LiH2N (No. 70) | MACE-MPA-0+D3(BJ) (machine-learned potential) | volume 8.1 Å³ per atom [experiment: LiH2N (I-4): volume 8.13 Å³/atom (diffraction)]
OsO2 (No. 136) | GGA-PBEsol | volume 10.6 Å³ per atom [experiment: volume 10.75 Å³/atom (diffraction)]